DFT results

Q: What does r2SCAN + SOC give for electrons in Hf₂TlC MAX phase (remark: The undoped crystal's own electrons and holes change the coefficient by 10 μV/K or more up to 10²¹ per cm³ at 300 K, up to 10²¹ at 600 K and up to 10²¹ at 900 K, and the second set's often at heavier doping and lower temperature too. Those values, of which some even have their sign reversed, hang on the overlap, and on giving electrons and holes the same relaxation time. r2SCAN can close a real gap. HSE06 gives these bands no gap)?
A: The Seebeck coefficient α for a doping density of 1e+18/cm³ at 300 K is 7 μV/K, the Seebeck coefficient α for a doping density of 1e+19/cm³ at 300 K is 7 μV/K, the Seebeck coefficient α for a doping density of 1e+20/cm³ at 300 K is 7 μV/K and the Seebeck coefficient α for a doping density of 1e+21/cm³ at 300 K is 4 μV/K.

Task: estimate the r2SCAN meta-GGA result for Mn₄FeCo₃ intermetallic (Immm, No. 71).
Answer: net magnetic moment μ 0.00 μB per atom

Q: What does MACE-MPA-0 (machine-learned potential) give for Sc₃PTe₂ (C2/c, No. 15)?
A: The lowest optical phonon frequency at Γ (imaginary shown as negative) is 66.83 cm⁻¹.

Task: estimate the r2SCAN meta-GGA result for the calcium chromium ruthenium phosphide CaCrRuP₂ (I4̄m2, No. 119).
Answer: phosphorus electric field gradient (Vzz) 5.71 ×10²¹ V/m² and asymmetry parameter η of the P EFG tensor 0.47

Q: What does r2SCAN+rVV10 give for melt-quenched amorphous (In₂O₃)₀.₃₀₁(SnO₂)₀.₅₂₉(Al₂O₃)₀.₁₆₉ (remark: a learned potential made the glass)?
A: The dens. is 6.05 g/cm³.

Task: estimate the r2SCAN meta-GGA result for SrRh2P4 (I4/mmm).
Answer: G-modulus 54.8 GPa, elastic modulus (E) 143 GPa, Poisson's ratio 0.31, mass per unit volume 5.39 g/cm³, bulk modulus −V(∂P/∂V) 125 GPa and elastic anisotropy (universal index) 0.30

Task: estimate the DFT (PBEsol) result for Heusler VFe₂Al (biaxially strained by +1% in the (001) plane, cell otherwise fixed) (remark: without LO-TO splitting).
Answer: ω_max(Γ) 382 cm⁻¹

Q: What does r2SCAN meta-GGA give for Ca₅AgZn₂ intermetallic (I4/mcm, No. 140)?
A: The electronic DOS at the Fermi energy is 0.78 per eV per atom.

Q: What does r2SCAN+rVV10 give for melt-quenched amorphous Sn₆Se₉₄ (at.%) (remark: a learned potential made the glass)?
A: The dens. is 4.34 g/cm³.

Q: What does r2SCAN meta-GGA give for the lanthanum aluminum silicide La₁₂AlSi₅ (Immm, No. 71)?
A: The imaginary part of the dielectric constant due to interband transitions at 0.5 eV is 66, the imaginary part of the dielectric constant due to interband transitions at 0.75 eV is 46, the imaginary part of the dielectric constant due to interband transitions at 1 eV is 37, the imaginary part of the dielectric constant due to interband transitions at 1.25 eV is 34, the imaginary part of the dielectric constant due to interband transitions at 1.5 eV is 28 and the imaginary part of the dielectric constant due to interband transitions at 2 eV is 20.

Task: estimate the r2SCAN meta-GGA result for SrAg₄ intermetallic (I4/mmm, No. 139).
Answer: Ag–Ag nearest-neighbor distance 2.70 Å and NN Sr–Ag separation 3.33 Å

Q: What does r2SCAN meta-GGA give for La3O2N (Fddd)?
A: The reflectivity (450 nm) is 4 %, the reflectivity (550 nm) is 49 %, the reflectivity (633 nm) is 81 % and the reflectivity (650 nm) is 85 %.

Task: estimate the r2SCAN+rVV10 result for C₉H₁₉NO₇ (P1, No. 1).
Answer: average electron effective mass 14.00 mₑ

Q: What does r2SCAN with HSE06 band edges give for a Si-for-Al substitution in potassium lithium aluminum phosphide K₂LiAlP₂ (Ibam, No. 72)?
A: The unpaired electron count at charge +1 is 0.00, the unpaired electron count at charge 0 is 1 and the unpaired electron count at charge -1 is 0.00.

Task: estimate the PBEsol+U result for the magnesium zinc vanadium oxide MgZnV₂O₆ (Amm2, No. 38) (two-up, one-down spin sequence).
Answer: net magnetic moment μ 0.07 μB per atom

Task: estimate the r2SCAN meta-GGA result for SnGeSi (C2/m).
Answer: lowest optical phonon frequency at Γ (imaginary shown as negative) 60.75 cm⁻¹, average lattice thermal conductivity at 300 K 27.55 W/m·K and isotopically pure lattice thermal conductivity κ_pure at 300 K, averaged over x, y and z 30.01 W/m·K

Q: What does r2SCAN meta-GGA give for LaMnCo2 (R-3m)?
A: The imaginary part of the dielectric constant due to interband transitions at 3 eV is 11 and the imaginary part of the dielectric constant due to interband transitions at 5 eV is 5.1.

Q: What does DFT (PBEsol) give for tetragonal YNbO4 (I41/a) (-2% biaxial strain in the (001) plane)?
A: The average electron effective mass is 2.21 mₑ.

Q: What does r2SCAN meta-GGA give for Ba₄Pd₂Au intermetallic (I4̄2d, No. 122) (remark: metallic, and in good metals electrons carry most of the heat)?
A: The K/G is 2.53, the vl is 2.47 km s⁻¹, the vt is 1.26 km s⁻¹, the average sound velocity is 1.41 km s⁻¹, the Debye temperature is 128 K and the theoretical minimum κL is 0.26 W/m·K.

Task: estimate the GAM result for Heusler NbCo₂Al.
Answer: electronic density of states near the Fermi level (within about 0.4 eV) 0.422 states/eV per atom, degree of spin polarisation around EF 31.45 % and largest local magnetic moment (spin contribution) 1.155 μB
Experimentally, it has an ordered moment of 0.67 μB (for Co).

Q: What does HSE06 hybrid DFT give for a F-for-Te substitution in defect chalcopyrite CdAl₂Te₄?
A: The E(−/+) - E_VBM is 1.54 eV and the E_CBM - E(−/+) is 1.03 eV.

Q: What does HSE06 hybrid DFT give for Li on Zn's site in Zn2SnO4 (Cmmm) (remark: further charges may be stable)?
A: The E(−/0) - E_VBM is 0.88 eV and the E_CBM - E(−/0) is 1.60 eV.

Task: estimate the r2SCAN meta-GGA result for MnFe₁₅ intermetallic (Pm3̄m, No. 221).
Answer: imaginary part of the dielectric constant due to interband transitions at 0.5 eV 81, imaginary part of the dielectric constant due to interband transitions at 0.75 eV 44, imaginary part of the dielectric constant due to interband transitions at 1 eV 42, imaginary part of the dielectric constant due to interband transitions at 1.25 eV 42, imaginary part of the dielectric constant due to interband transitions at 1.5 eV 33 and imaginary part of the dielectric constant due to interband transitions at 2 eV 19

Task: estimate the r2SCAN meta-GGA result for Gd₂YMg₃AuGa₂ (Amm2, No. 38).
Answer: Gd 5d PDOS per atom integrated over occupied states 2.3, Gd 5d-band center vs. EF (occupied states) -1.64 eV, Gd 4f PDOS per atom integrated over occupied states 7.0, Gd 4f-band center vs. EF (occupied states) -5.35 eV, Y 4d PDOS per atom integrated over occupied states 2.2 and Y 4d-band center vs. EF (occupied states) -1.61 eV